DFT results

GaAl3N4 (space group P-4m2) | evGW0@PBEsol | computed band-gap energy 4.6 eV; vs observed: Al0.75Ga0.25N (alloy, wurtzite, P63mc): band gap 5.25 eV (film, 300 K, deep-UV photoluminescence)